Formula & Space group & Method & Volume [Å³/atom] & experiment \\
\hline
Co$_{2}$Ni$_{2}$As$_{3}$Te$_{2}$ & R3m, rhombohedral & r2SCAN & 18 & - \\
Co$_{2}$CrI$_{6}$ & Pnnm, orthorhombic & r²SCAN+U+rVV10 & 32 & - \\
BaBeSi$_{2}$O$_{6}$ & P2$_{1}$, monoclinic & r2SCAN & 12 & - \\
alpha-Sc & - & r2SCAN & 25 & volume = 24.81 Å³/atom (diffraction) \\